DFT-r2SCAN predicts that HfTi2Se (Cmcm) has an elastic constant (C44) of 78.3 GPa, an elastic constant (C55) of 87.3 GPa and an elastic constant (C66) of 84.4 GPa.
DFT-r2SCAN predicts that KLa2NbO6 (C2/m) (600 K) has a cubic forces at classical thermal displacements percent of harmonic of 21, a four phonon percent of heat carrying phonons scattering of 8 and a tunnelling percent of conductivity of 27.
r2SCAN+rVV10 predicts that K2Mg3S4 (P2/c) has an energy above hull of 20 meV/atom, a cohesive energy of 3.76 eV/atom and a density of 2.08 g/cm³.
DFT-HSE06 gives RbCuMn2Cl8 (P-3) a theoretical band gap of 0.8 eV.
DFT-HSE06 predicts that PbCdI2Br2 (C2/m) has a theoretical least direct gap of 3.70 eV, a theoretical band gap with spin-orbit coupling of 2.96 eV and a theoretical least direct gap with spin-orbit coupling of 3.10 eV.
DFT-r2SCAN gives Sc2Ni3Al9 (C2/c) a site moments (Sc) of 0.13 μB.
r2SCAN+rVV10 gives Cd(0001) on Ti-ended Ti2SC(0001) (211 MAX structure) a work of separation of 2.67 J/m², a work of adhesion (at most twice the metal's surface energy) of 0.919 J/m², a contact angle of 0 degrees and a spacing of 2.51 Å.
r2SCAN + SOC predicts that valence-band holes in SrGaAlS4 (P4/nbm) has a Seebeck coefficient at 600 K (doping 1e+18 per cm³) of 720 μV/K, a Seebeck coefficient at 600 K (doping 1e+19 per cm³) of 521 μV/K, a Seebeck coefficient at 600 K (doping 1e+20 per cm³) of 323 μV/K and a Seebeck coefficient at 600 K (doping 1e+21 per cm³) of 132 μV/K.
GW (G₀W₀@r2SCAN) gives Mg6ZrO8 (Fm-3m) a theoretical band gap of 7.5 eV.
DFT-HSE06 predicts that InGa4As2Sb3(100) (I-4m2) (8.5 Å thin film) has a surface electron affinity of 3.9 eV.
DFT-r2SCAN predicts that Hf3Ti2Ga3 (P63/mcm) has a net moment of 0.2 μB/atom.
DFT-r2SCAN gives Hf4SiC2S (P-6m2) a unscreened plasma energy of free electrons of 3.92 eV, a least unscreened plasma energy over polarisations of 2.69 eV, a lowest plasmon of 20.64 eV, a plasmonic quality −ε1/ε2 at 633 nm of 0.15, a sunlight absorbed by an opaque piece of 46 % and a daylight through a 10 nm film of 30 %.
DFT-r2SCAN predicts that Ti5Fe3 (P4/mmm) has a density of 6.16 g/cm³, an energy above competing phases of 47 meV/atom, a cohesive energy of 4.80 eV/atom and a states at Fermi level of 0.72 per eV per atom.
HSE12s gives PtCoO2 delafossite (pressure: 15 GPa) a density of states within about 0.2 eV of the Fermi level of 0.055 states/eV per atom.
HISS predicts that GeS2 (I-42d) (+1.2% (110) biaxial strain) has a volume of 24 Å³/atom. Experimentally, unstrained GeS2 (I-42d) has a volume of 22.88 Å³/atom (diffraction).
DFT-r2SCAN gives TiAuZn (P-62m) a resistivity times mean free path along worst axis of 76.6 ×10⁻¹⁶ Ω m² and a spin polarisation of current of -4 %.
DFT-r2SCAN predicts that CaYCo (C2/m) has a net moment of 0.0 μB/atom.
r2SCAN+rVV10 with HSE06 band edges gives Se vacancy in Ag2InGaSe4 (I-4) (in the growth that favours it most) (remark: further charges may be stable) a formation energy with Fermi level in mid gap of 1.63 eV.
DFT-r2SCAN gives KGa(SeO3)2 (Pnma) (300 K) a median speed (heat carriers along the best direction) of 2.1 km/s and a median lifetime (heat carriers along the best direction) of 3.8 ps.
DFT-r2SCAN predicts that the (10-10) surface of 4H-BaRuO3 (P63/mmc) (ending in half a plane of Ba2O2 over 2 O) has a work function of 2.7 eV.
r2SCAN+rVV10 predicts that a-Si0.444N0.556:H (10 at.% H, 2.869 g/cc) (remark: a learned potential made the glass) has a Young's modulus of 241 GPa, a mean bond length of 1.771 Å, a formation energy of -0.949 eV/atom and a pressure of -3.1 GPa.
DFT-r2SCAN gives Lu3NiGa5 (P-62m) a phonon-limited resistivity at 300 K of 28 μΩ cm.
DFT-r2SCAN predicts that Ga3AlP4 (I-42m) has a highest polar longitudinal frequency of 463 cm-1.
DFT-r2SCAN predicts that K3AgO2 (Ibam) has an electron density of states mass of 0.75 m_e, an effective density of conduction states at 300 K of 1.6e+19 per cm³, a distance to the next conduction band of 1.12 eV, a hole mass of 8.5 m_e, a hole density of states mass of 9.7 m_e and an effective density of valence states at 300 K of 7.6e+20 per cm³.
r2SCAN+rVV10 gives LiMgMnIn14As16 (Fmm2) a net moment of 0.1 μB/atom.
r2SCAN+rVV10 gives KAgNpTe3 (Cmcm) a volume of 32 Å³/atom.
r2SCAN+rVV10 gives Ba7Bi3N2 (Cmmm) a net moment of 0.0 μB/atom.
DFT-r2SCAN gives MgPd2Au(112) (I4/mmm) a surface energy of 1.4 J/m2.
DFT-HSE06 gives a gallium–sulfur defect pair (Ga_{i}–S_{O}) in beta-Ga2O3 (C2/m) a binding energy (positive if they attract) (Fermi level at the conduction band's bottom) of 0.23 eV and a binding energy (positive if they attract) (between neutral defects) of 0.23 eV.
DFT-r2SCAN gives HfNiGe (Pnma) a bulk modulus of 172 GPa.
r2SCAN+rVV10 predicts that C15H10ClN3O5 (P-1) has an energy above hull of 408 meV/atom, a cohesive energy of 5.11 eV/atom and a density of 1.69 g/cm³.
DFT-r2SCAN gives Ta4CN (C2/m) a resistivity at 300 K of a square wire 8 nm wide in r2SCAN of 24.4 μΩ cm.